c-boron monoarsenide; PBEsol; volume 13.6 Å³/atom [experiment: volume 13.63 Å³/atom (diffraction)]
breithauptite (NiSb) (P63/mmc); PBE; volume 17.6 Å³/atom [experiment: volume 17.22 Å³/atom (diffraction)]